Computed values

tetragonal ThCuAsO (P4/nmm), yttrium dopant on a thorium site, 1 in 8
functional: r2SCAN
DOS within ~0.4 eV of E_F: 0.122 states/eV per atom

tetragonal MgHfNi2Bi2 (I-42d)
functional: r2SCAN
average frequency weighted by the Mg partial VDOS: 213 cm^-1
average frequency weighted by the Hf partial VDOS: 120 cm^-1
average frequency weighted by the Ni partial VDOS: 183 cm^-1
average frequency weighted by the Bi partial VDOS: 104 cm^-1

tetragonal Ti3Co2Ni (P4/mmm)
functional: r2SCAN with spin–orbit coupling
Co orbital moment for magnetization along the c axis: 0.040 μB
orbital magnetic moment of cobalt with spins along the a axis: 0.040 μB

orthorhombic Er2SiO4S (Cmce), at 600 K
functional: r2SCAN
phonon thermal conductivity: 1.9 W m-1 K-1
κ_L (isotopically pure): 1.9 W m-1 K-1
κ_lat (grain size 100 nm): 1.6 W m-1 K-1
lattice heat diffusivity: 0.70 mm²/s
C_V per unit volume: 2.72 MJ/(m³ K)
heat-capacity-weighted mean anharmonic linewidth relative to frequency (%): 4.8

Y3Mg5 (Cmmm), (001) surface, ending in Y2Mg2 over YMg3
functional: r2SCAN
electron work function: 3.49 eV

trigonal SrIr2P2 (P3_221), at 300 K
functional: r2SCAN
lattice thermal conductivity along the a axis: 5.4 W m-1 K-1
lattice contribution to the b-axis thermal conductivity: 5.4 W m-1 K-1
LTC along the c-axis: 9.4 W m-1 K-1

Si(001) with a Hf5Si3 overlayer
functional: r2SCAN with HSE06 band edges
E_c − E_F at the interface: 0.266 eV
E_F − E_v at the interface: 0.853 eV

monoclinic MgSiAsP (Cc)
functional: r2SCAN
As-site V_zz: -17.4 ×10²¹ V/m²
arsenic electric field gradient (EFG) asymmetry parameter: 0.83
modulus of the arsenic nuclear quadrupole coupling e²Qq/h: 131 MHz
highest NQR transition frequency for As: 72.6 MHz
P-site V_zz: -6.63 ×10²¹ V/m²
phosphorus electric field gradient (EFG) asymmetry parameter: 0.94

Zr2Sb (I4/mmm)
functional: PBEsol with spin–orbit coupling
superconducting pairing gap: 0.25 meV
superconducting gap spread: 49 %
London penetration depth λ_L: 69 nm
SC coherence length (ξ): 190 nm
Sommerfeld constant γ including the electron-phonon factor (1 + λ): 9.5 mJ/(K² mol of formula units)
N_↑(E_F) + N_↓(E_F): 0.87 per eV per atom

monoclinic PdSe2
functional: HSE06
calculated bandgap energy: 0.90 eV
measured: PdSe2 (Pbca): band gap 0.4 eV (powder, resistivity)

Im-3m Ta(100) on P63/mmc InGaO3(10-12)
functional: r2SCAN+rVV10 with HSE06 band edges
remark: this method failed a lab check: a barrier's change between two metals on one substrate
E_c − E_F at the interface: -0.219 eV
E_F − E_v at the interface: 3.52 eV

(100)-oriented monoclinic Be2Ge2As3P surface (C2), outermost layer a half layer of As, subsurface BeGe
functional: r2SCAN
surface LUMO depth below the bulk conduction band minimum: 0.48 eV
isotropic part of the surface stress tensor (positive for tension): 1.0 N/m

orthorhombic Ca2Co4B4ON (Cmmm), +1.2% uniaxial strain along [100]
functional: r2SCAN
frequency of the lowest Γ-point optical mode (negative values denote imaginary frequencies): 171.6 cm^-1

tetragonal Y2Pd3PtGa4 (P-4m2)
functional: r2SCAN
per-atom electron population of the occupied Ga(4s) states: 1.1
normalized first moment of the occupied Ga 4s projected density of states about E_F: -6.87 eV
per-atom electron population of the occupied Ga(4p) states: 2.3
normalized first moment of the occupied Ga 4p projected density of states about E_F: -3.13 eV

La2O3, C migration by the interstitial mechanism, hexagonal, charge +4
functional: RPA+ on r2SCAN's orbitals
remark: The lowest form's or the saddle's largest moves, in the smaller cell and then in HSE06, add up to over 0.8 Å, so HSE06's value is less sure; this method missed its lab check
barrier height for (0 0 1) in-plane migration: 1.49 eV

orthorhombic Cu3Al (Immm)
functional: r2SCAN
average Bader charge of Cu: -0.55 e
average Bader charge of Al: 1.64 e

orthorhombic BaIn (Cmcm), free holes
functional: HSE06 with spin–orbit coupling
maximum power factor per unit relaxation time (PF/τ) at 300 K: 0.18 ×10¹⁰ W/(m K² s)
maximum power factor per unit relaxation time (PF/τ) at 600 K: 0.040 ×10¹⁰ W/(m K² s)
maximum power factor per unit relaxation time (PF/τ) at 900 K: 0.0023 ×10¹⁰ W/(m K² s)

monoclinic C8H16N2O2 (P2_1/c)
functional: r2SCAN+rVV10
E_form: -0.29 eV/atom

tetragonal Ru2Si3
functional: r2SCAN
conduction-band effective mass: 1.40 m_0
measured: Ru2Si3 (orthorhombic, Pbcn): electron mass 3.9 m_e (derived from temperature dependence of transport, Hall mobility and Seebeck)

monoclinic Zr2NiAl2 (C2/c)
functional: r2SCAN
E_form: -0.52 eV/atom

orthorhombic Hf3NiIr2ZnAl2 (Amm2)
functional: r2SCAN
g(E_F): 0.53 per eV per atom

C28H20Br2HgN8O2 (P-1), Br vacancy
functional: r2SCAN+rVV10 with HSE06 band edges
remark: further charges may be stable
transition level (−/+) above E_v: 1.26 eV
transition level (−/+) below E_c: 1.24 eV

orthorhombic Ba2Sr6MnTi7O22 (Cmm2)
functional: r2SCAN+U
E_form: -3.28 eV/atom

monoclinic Ga3AsTe2Se (Cm)
functional: HSE06 with spin–orbit coupling
intrinsic Seebeck coefficient at 900 K with DOS scattering: -627 μV/K

hexagonal Rb5CuP2 (P6_3/mmc)
functional: r2SCAN+rVV10
basal-plane hole effective mass: 2.4 m_0
hole effective mass along [001]: 2.2 m_0

orthorhombic Sr3In9Ge2 (Immm)
functional: r2SCAN
interband imaginary permittivity ε″ at 0.5 eV: 119
interband imaginary permittivity ε″ at 0.75 eV: 68
interband imaginary permittivity ε″ at 1 eV: 42
interband imaginary permittivity ε″ at 1.25 eV: 37
interband imaginary permittivity ε″ at 1.5 eV: 28
interband imaginary permittivity ε″ at 2 eV: 23

cubic Rh2CuAl (Fm-3m), zinc dopant on a copper site, 1 in 8
functional: HSE06
DOS within ~0.4 eV of E_F: 0.465 states/eV per atom

Ga2Te2Se (Cc)
functional: r2SCAN+rVV10 and r2SCAN
remark: signs depend on the cell's orientation
piezoelectric charge coefficient d31: -0.6 pC/N
piezoelectric charge coefficient d32: 1.5 pC/N
piezoelectric charge coefficient d33: 1.6 pC/N
piezoelectric charge coefficient d35: -3.7 pC/N

rhombohedral Pu2Br4F (R-3m)
functional: r2SCAN+U
Pu-projected spin moment magnitude from a calculation with spin-orbit coupling: 4.54 μB
total spin moment M_spin with spin–orbit coupling (SOC): 10.73 μB per formula unit

tetragonal BaSr4Mo5O15 (P4/mmm)
functional: r2SCAN+U
net spin moment: 0.00 μ_B/atom

rhombohedral Zn3S2Se (R3m), +4.5% biaxial strain in the (0001) plane
functional: r2SCAN
strain-induced change in total energy: 35.42 meV per atom
direction-averaged in-plane stress σ_ip (positive for tension): 5.791 GPa

stibnite Sb2S3, at 300 K
functional: r2SCAN+rVV10
upper cut-off frequency enclosing 50% of the integrated spectral thermal conductivity κ(ω): 32 cm^-1
upper cut-off frequency enclosing 90% of the integrated spectral thermal conductivity κ(ω): 111 cm^-1